formula; space group; system; functional; result; experimental value
AuVTe4; P2/m; -; r2SCAN+rVV10; "energy above the ground-state hull 34 meV atom⁻¹; cohesive energy 3.40 eV atom⁻¹; density of states at the Fermi level 0.25 per eV per atom; unrenormalised electronic heat capacity coefficient 3.54 mJ/(mol K²); density 7.55 g/cc; ΔH_f (incl. SOC) -0.275 eV atom⁻¹"; -
cubic tantalum carbide; -; -; Eliashberg theory (on r2SCAN's linear response, with PBEsol's spin-orbit correction); "Sommerfeld coefficient γ (r2SCAN, SOC-corrected where applicable) 2.80 mJ/(mol K²); r2SCAN superconducting critical temperature from the anisotropic Eliashberg equations with any spin–orbit coupling (SOC) correction applied 12.1 K; λ_ep 0.98; T_c (iso. Eliashberg, r2SCAN, incl. any SOC correction) 11.9 K; spread of the SC gap Δ(k) over the FS (r2SCAN, incl. any SOC correction) 25 %; defect-free London length λ_L calculated with r2SCAN, including the spin-orbit correction if any 33 nm"; Sommerfeld coefficient = 3.1 mJ/(mol K²) (from the normal state's heat capacity, on a pressed powder), electron–phonon coupling constant = 0.62
BaTl2Sb; P4mm; -; r2SCAN+rVV10; "energy above the ground-state hull 0.0 meV atom⁻¹; cohesive energy 3.05 eV atom⁻¹; density of states at the Fermi level 0.25 per eV per atom; unrenormalised electronic heat capacity coefficient 2.40 mJ/(mol K²); density 8.11 g/cc; ΔH_f (incl. SOC) -0.621 eV atom⁻¹"; -
AcPdSb; P6_3/mmc; -; r2SCAN+rVV10; "energy above the ground-state hull 0.0 meV atom⁻¹; cohesive energy 4.94 eV atom⁻¹; density of states at the Fermi level 0.13 per eV per atom; unrenormalised electronic heat capacity coefficient 0.90 mJ/(mol K²); density 9.30 g/cc; ΔH_f (incl. SOC) -1.248 eV atom⁻¹"; -
YAlC; Cmcm; element: C; a learned potential, harmonic, on a structure that the potential relaxed and DFT didn't; "upper-to-lower edge frequency ratio of the lowest phonon band gap (machine-learning potential, 1 if no gap) 1.22; zero-point vibrational energy (ZPVE) from a machine-learning interatomic potential 60.1 meV atom⁻¹; S_vib (298 K, MLIP) 60.6 J/(mol K); average vibrational frequency of C from a machine-learning potential 503 cm⁻¹; 1D u_rms (C, 298 K, ML potential) 0.071 angstrom"; -
HfCuGeAs; P4/nmm; -; r2SCAN meta-GGA; "energy above the ground-state hull 19 meV atom⁻¹; cohesive energy 4.81 eV atom⁻¹; density of states at the Fermi level 0.13 per eV per atom; unrenormalised electronic heat capacity coefficient 1.20 mJ/(mol K²); density 9.89 g/cc; ΔH_f (incl. SOC) -0.554 eV atom⁻¹"; -
SmCu3Fe4O12; Im-3; -; r2SCAN+U; "Cv (T = 50 K) 40 J/(mol K); Cv (T = 100 K) 136 J/(mol K); Cv (T = 200 K) 296 J/(mol K); Cv (T = 298 K) 380 J/(mol K); Cv (T = 600 K) 464 J/(mol K); Cv (T = 1000 K) 486 J/(mol K)"; -
HfPd6In5; Cmmm; -; r2SCAN meta-GGA; "energy above the ground-state hull 37 meV atom⁻¹; cohesive energy 4.20 eV atom⁻¹; density of states at the Fermi level 0.32 per eV per atom; unrenormalised electronic heat capacity coefficient 9.0 mJ/(mol K²); density 10.98 g/cc; ΔH_f (incl. SOC) -0.615 eV atom⁻¹"; -
Ta2P3Se8; Pbam; -; r2SCAN+rVV10; "energy above the ground-state hull 119 meV atom⁻¹; cohesive energy 4.14 eV atom⁻¹; density of states at the Fermi level 0.29 per eV per atom; unrenormalised electronic heat capacity coefficient 8.8 mJ/(mol K²); density 5.99 g/cc; ΔH_f (incl. SOC) -0.372 eV atom⁻¹"; -
BaLa2Mg2In2; R-3m; -; r2SCAN meta-GGA; "energy above the ground-state hull 78 meV atom⁻¹; cohesive energy 2.98 eV atom⁻¹; density of states at the Fermi level 0.40 per eV per atom; unrenormalised electronic heat capacity coefficient 6.51 mJ/(mol K²); density 4.98 g/cc"; -
Mg3Rh4Si; R-3m; -; r2SCAN meta-GGA; "energy above the ground-state hull 0.0 meV atom⁻¹; cohesive energy 4.65 eV atom⁻¹; density of states at the Fermi level 0.29 per eV per atom; unrenormalised electronic heat capacity coefficient 5.52 mJ/(mol K²); density 7.66 g/cc"; -
YAuGa3; I4mm; -; r2SCAN meta-GGA; "energy above the ground-state hull 0.0 meV atom⁻¹; cohesive energy 3.83 eV atom⁻¹; density of states at the Fermi level 0.17 per eV per atom; unrenormalised electronic heat capacity coefficient 2.05 mJ/(mol K²); density 8.60 g/cc; ΔH_f (incl. SOC) -0.631 eV atom⁻¹"; -
Mn4Rh8Ga3Ge; R-3m; -; r2SCAN meta-GGA; "energy above the ground-state hull 0.0 meV atom⁻¹; cohesive energy 4.98 eV atom⁻¹; density of states at the Fermi level 0.24 per eV per atom; unrenormalised electronic heat capacity coefficient 9.1 mJ/(mol K²); density 10.07 g/cc"; -
TiMoC2; R3m; -; r2SCAN meta-GGA; "energy above the ground-state hull 53 meV atom⁻¹; cohesive energy 6.96 eV atom⁻¹; density of states at the Fermi level 0.05 per eV per atom; unrenormalised electronic heat capacity coefficient 0.44 mJ/(mol K²); density 6.79 g/cc"; -
Ni2ZrSb; P6_3/mmc; -; r2SCAN meta-GGA; "Cv (T = 50 K) 28.8 J/(mol K); Cv (T = 100 K) 66.4 J/(mol K); Cv (T = 200 K) 89.2 J/(mol K); Cv (T = 298 K) 94.8 J/(mol K); Cv (T = 600 K) 98.4 J/(mol K); Cv (T = 1000 K) 99.2 J/(mol K)"; -
Sc7Pd2TeSe; Imm2; -; r2SCAN meta-GGA; "energy above the ground-state hull 25 meV atom⁻¹; cohesive energy 4.67 eV atom⁻¹; density of states at the Fermi level 0.84 per eV per atom; unrenormalised electronic heat capacity coefficient 21.8 mJ/(mol K²); density 5.13 g/cc; ΔH_f (incl. SOC) -0.921 eV atom⁻¹"; -